First-principles data

PET-MAD-S 1.6 (machine-learned potential) gives Rb2CdHgSb2 (space group P-6m2) a shear modulus (Hill average) of 16.16 GPa, a Young's modulus (Hill average) of 39.45 GPa, an elastic constant C11 of 69.18 GPa, an elastic constant C12 of 21.33 GPa, an elastic constant C13 of 9.57 GPa and an elastic constant C33 of 24.40 GPa.
r2SCAN predicts that GaPO2S2 (space group C2) has a bulk over shear modulus of 1.42, a longitudinal sound speed of 4.62 km/s, a transverse sound speed of 2.78 km/s, a mean sound speed of 3.08 km/s, a Debye temperature of 344 K and a minimum lattice thermal conductivity of 0.80 W/(m K).
rigid-ion Morse (force field) gives Mg3ZnO4 (space group Cmmm) (+1.2% biaxial strain in the (001) plane) an energy relative to the unstrained cell of 2.887 meV/atom and a mean in-plane stress, positive in tension of 4.030 GPa.
r2SCAN predicts that YMgAuGa (space group F-43m) has a states at Fermi level with spin-orbit coupling of 0.30 per eV per atom.
HSE06 predicts that HfV5Sn2 (space group P-4m2) has a calculated band gap of 0.0 eV.
r2SCAN predicts that Ba5Ga5Sn (space group P-6m2) has an elastic constant (C11) of 52.9 GPa, an elastic constant (C12) of 9.5 GPa, an elastic constant (C13) of 24.4 GPa, an elastic constant (C33) of 62.3 GPa and an elastic constant (C44) of 20.3 GPa.
the RPA on formation and cohesion (on r2SCAN's orbitals) gives Pd7Sn (space group Fm-3m) a cohesive energy by the RPA of 3.86 eV per atom.
r2SCAN+rVV10 predicts that Rb3K3SrI8 (space group R-3m) has a quadrupole coupling size (K) of 0.519 MHz, a highest NQR line (K) of 0.271 MHz, a field gradient Vzz (Sr) of 0.31 ×10²¹ V/m², a field gradient's asymmetry (Sr) of 0.00, a quadrupole coupling size (Sr) of 2.29 MHz and a highest NQR line (Sr) of 0.382 MHz.
r2SCAN predicts that neutral Va_Co in half-Heusler TaCoSn (Co-rich) has a formation energy of 3.3 eV.
SOGGA gives L21 TiCo2Al a density of states within about 0.4 eV of the Fermi level of 0.580 states/eV per atom, a spin polarisation near the Fermi level of 36.82 % and a largest spin moment on one atom of 0.557 μB. Experiment gives TiCo2Al (Fm-3m) an ordered moment of 0.35 μB (for Co).
r2SCAN predicts that ScTaIr2Sb2 (space group Pmn2_1) has a highest polar longitudinal frequency of 273 cm-1.
optB86b-vdW gives LuAl (space group Pm-3m) (+0.8% uniaxial strain along [001]) a lowest optical phonon at the zone centre (negative if imaginary) of 233.3 cm⁻¹.
r2SCAN+SOC predicts that holes in Zn2SiO5 (space group Imm2) (remark: The holes are so heavy that they may hop rather than move in bands, which the calculation assumes) has a Seebeck coefficient at 900 K (doping 1e+18 per cm³) of 794 μV/K, a Seebeck coefficient at 900 K (doping 1e+19 per cm³) of 595 μV/K, a Seebeck coefficient at 900 K (doping 1e+20 per cm³) of 396 μV/K and a Seebeck coefficient at 900 K (doping 1e+21 per cm³) of 190 μV/K.
vdW-DF-cx gives neutral Va_P (site 4 of 4) in GaAl7N4P4 (space group Cm) (periodic cell with 48 atoms) a calculated gap between filled and empty levels of 0.000 eV.
HSE06+SOC gives holes in FeSi-type rhodium germanide a Seebeck coefficient at 300 K (doping 1e+18 per cm³) of 16 μV/K, a Seebeck coefficient at 300 K (doping 1e+19 per cm³) of 17 μV/K, a Seebeck coefficient at 300 K (doping 1e+20 per cm³) of 19 μV/K and a Seebeck coefficient at 300 K (doping 1e+21 per cm³) of 38 μV/K.
r2SCAN predicts that Zr2VMn3 (space group P6_3/mmc) has a magnetisation of 0.47 T and a spin polarisation at Fermi level of 22 %.